First-principles data

Q: What does DFT-r2SCAN give for TiCoRu2Al2 [P-3m1]?
A: The shear elastic modulus is 117 GPa and the elastic modulus (E) is 296 GPa.

Q: What does DFT-r2SCAN give for Sr<sub>2</sub>MgRh<sub>4</sub>Sb<sub>3</sub> [#115]?
A: The shear elastic modulus is 32.5 GPa, the elastic modulus (E) is 88.1 GPa, the Poisson ratio is 0.35, the density is 7.55 g/cm³, the bulk modulus B is 99.6 GPa and the A^U is 0.38.

Q: What does DFT-r2SCAN give for BaGdZn<sub>2</sub>Ge<sub>2</sub> [#194]?
A: The shear elastic modulus is 45 GPa and the elastic modulus (E) is 110 GPa.

Q: What does r²SCAN+rVV10 give for C<sub>21</sub>H<sub>19</sub>N<sub>3</sub>O<sub>4</sub> [#1]?
A: The shear elastic modulus is 4.7 GPa, the elastic modulus (E) is 12.7 GPa, the Poisson ratio is 0.34, the density is 1.45 g/cm³, the bulk modulus B is 12.2 GPa and the A^U is 3.9.

Task: estimate the DFT-r2SCAN result for uranyl molybdate [#14].
Answer: shear elastic modulus 19 GPa and elastic modulus (E) 43 GPa

Q: What does DFT-r2SCAN give for Ni<sub>9</sub>AlGe<sub>2</sub> [#123]?
A: The shear elastic modulus is 103 GPa, the elastic modulus (E) is 265 GPa, the Poisson ratio is 0.29, the density is 8.81 g/cm³, the bulk modulus B is 210 GPa and the A^U is 0.34.

Task: estimate the DFT-r2SCAN result for OsGa<sub>3</sub> [#136].
Answer: shear elastic modulus 78.3 GPa, elastic modulus (E) 197 GPa, Poisson ratio 0.26, density 9.30 g/cm³, bulk modulus B 135 GPa and A^U 0.29

Q: What does DFT-r2SCAN give for Ti<sub>8</sub>Cu<sub>3</sub>Ag [#123]?
A: The shear elastic modulus is 57.7 GPa, the elastic modulus (E) is 151 GPa, the Poisson ratio is 0.31, the density is 6.02 g/cm³, the bulk modulus B is 130 GPa and the A^U is 1.2.

Task: estimate the DFT-PBEsol result for BN [F-43m].
Answer: shear elastic modulus 388 GPa and elastic modulus (E) 872 GPa
Experiment gives BN (F-43m) a shear modulus of 410 GPa (zincblende, ceramic, resonance ultrasound spectroscopy with micromechanics correction) and a Young's modulus of 890 GPa (cubic).

Task: estimate the DFT-r2SCAN result for Y2ZrNiCu2Al3 [Amm2].
Answer: shear elastic modulus 45.9 GPa, elastic modulus (E) 120 GPa, Poisson ratio 0.30, density 5.52 g/cm³, bulk modulus B 101 GPa and A^U 1.7

Task: estimate the DFT-r2SCAN result for Eu<sub>2</sub>Ti<sub>2</sub>O<sub>7</sub> [#227].
Answer: shear elastic modulus 103 GPa, elastic modulus (E) 261 GPa, Poisson ratio 0.27, density 6.40 g/cm³, bulk modulus B 191 GPa and A^U 0.00
In the lab, it shows a density of 6510 kg/m³.

Q: What does r²SCAN+rVV10 give for C<sub>4</sub>H<sub>7</sub>CuNO<sub>5</sub> [#14]?
A: The shear elastic modulus is 11.0 GPa, the elastic modulus (E) is 28.7 GPa, the Poisson ratio is 0.30, the density is 2.18 g/cm³, the bulk modulus B is 24.0 GPa and the A^U is 2.0.

Q: What does DFT-r2SCAN give for PrCr<sub>2</sub>Si<sub>2</sub>C [#123]?
A: The shear elastic modulus is 100 GPa.

Task: estimate the r²SCAN+rVV10 result for La<sub>4</sub>Ge<sub>2</sub>SeS [#10].
Answer: shear elastic modulus 37.0 GPa, elastic modulus (E) 93.3 GPa, Poisson ratio 0.26, density 5.81 g/cm³, bulk modulus B 64.6 GPa and A^U 1.1

Q: What does DFT-r2SCAN give for Ti3Fe2In [P4/mmm]?
A: The shear elastic modulus is 55.5 GPa, the elastic modulus (E) is 143 GPa, the Poisson ratio is 0.29, the density is 6.62 g/cm³, the bulk modulus B is 113 GPa and the A^U is 0.51.

Q: What does r²SCAN+rVV10 give for Ba<sub>5</sub>AuP [#11]?
A: The shear elastic modulus is 6.0 GPa, the elastic modulus (E) is 15.7 GPa, the Poisson ratio is 0.30, the density is 4.44 g/cm³, the bulk modulus B is 13.1 GPa and the A^U is 2.0.

Q: What does r²SCAN+rVV10 give for KTe2F9 [P-1]?
A: The shear elastic modulus is 11.6 GPa, the elastic modulus (E) is 30.2 GPa, the Poisson ratio is 0.30, the density is 4.21 g/cm³, the bulk modulus B is 23.9 GPa and the A^U is 0.78.

Task: estimate the DFT-r2SCAN result for rock salt holmium monoselenide.
Answer: shear elastic modulus 37 GPa and elastic modulus (E) 97 GPa

Task: estimate the DFT-r2SCAN result for AgPtAuO4 [Imma].
Answer: shear elastic modulus 19.2 GPa, elastic modulus (E) 54.7 GPa, Poisson ratio 0.42, density 9.82 g/cm³, bulk modulus B 118 GPa and A^U 6.3

Task: estimate the DFT-r2SCAN result for MgCoZn12 [C2/m].
Answer: shear elastic modulus 40.7 GPa, elastic modulus (E) 107 GPa, Poisson ratio 0.31, density 7.23 g/cm³, bulk modulus B 88.7 GPa and A^U 1.3

Q: What does DFT-r2SCAN give for Sc<sub>4</sub>Ni<sub>3</sub>Si [#25]?
A: The shear elastic modulus is 28.7 GPa, the elastic modulus (E) is 78.7 GPa, the Poisson ratio is 0.37, the density is 4.72 g/cm³, the bulk modulus B is 96.2 GPa and the A^U is 1.6.

Task: estimate the DFT-r2SCAN result for AgIr<sub>2</sub>O<sub>6</sub> [#162].
Answer: shear elastic modulus 36.5 GPa, elastic modulus (E) 97.2 GPa, Poisson ratio 0.33, density 8.97 g/cm³, bulk modulus B 78.1 GPa and A^U 2.4

Task: estimate the r²SCAN+rVV10 result for orthorhombic SrTeS3 [No. 19].
Answer: shear elastic modulus 20.1 GPa, elastic modulus (E) 50.5 GPa, Poisson ratio 0.26, density 4.14 g/cm³, bulk modulus B 31.5 GPa and A^U 0.97

Q: What does DFT-r2SCAN give for Ca<sub>2</sub>(PO<sub>4</sub>)Cl [#57]?
A: The shear elastic modulus is 44.6 GPa, the elastic modulus (E) is 111 GPa, the Poisson ratio is 0.25, the density is 3.01 g/cm³, the bulk modulus B is 71.3 GPa and the A^U is 0.22.

Task: estimate the DFT-r2SCAN result for Pd2Cu3Au [Cmmm].
Answer: shear elastic modulus 47.2 GPa, elastic modulus (E) 129 GPa, Poisson ratio 0.37, density 12.2 g/cm³, bulk modulus B 168 GPa and A^U 5.1

Q: What does r²SCAN+rVV10 give for C<sub>10</sub>H<sub>10</sub>N<sub>2</sub>O<sub>4</sub> [#14]?
A: The shear elastic modulus is 4.3 GPa, the elastic modulus (E) is 11.5 GPa, the Poisson ratio is 0.33, the density is 1.45 g/cm³, the bulk modulus B is 10.7 GPa and the A^U is 4.1.

Task: estimate the r²SCAN+U result for manganese(II) pyrophosphate [#14].
Answer: shear elastic modulus 53.8 GPa, elastic modulus (E) 140 GPa, Poisson ratio 0.30, density 3.74 g/cm³, bulk modulus B 115 GPa and A^U 0.59
In experiments on Mn2P2O7 (C2/m), the density is 3.707 g/cm³ (298 K).

Task: estimate the r²SCAN+U result for Ba<sub>8</sub>Cr<sub>7</sub>SbF<sub>40</sub> [#1].
Answer: shear elastic modulus 21 GPa and elastic modulus (E) 56 GPa

Task: estimate the DFT-r2SCAN result for Sr2LaAgHf2Zr2O12 [P1].
Answer: shear elastic modulus 86 GPa and elastic modulus (E) 219 GPa

Task: estimate the DFT-r2SCAN result for MnFeSi<sub>2</sub> [#123].
Answer: shear elastic modulus 116 GPa, elastic modulus (E) 299 GPa, Poisson ratio 0.29, density 6.66 g/cm³, bulk modulus B 239 GPa and A^U 0.04

Q: What does DFT-r2SCAN give for spinel cadmium indate?
A: The shear elastic modulus is 48 GPa and the elastic modulus (E) is 129 GPa.

Q: What does DFT-r2SCAN give for Na<sub>2</sub>LiMg<sub>2</sub>In<sub>3</sub> [#115]?
A: The shear elastic modulus is 19.4 GPa and the elastic modulus (E) is 48.6 GPa.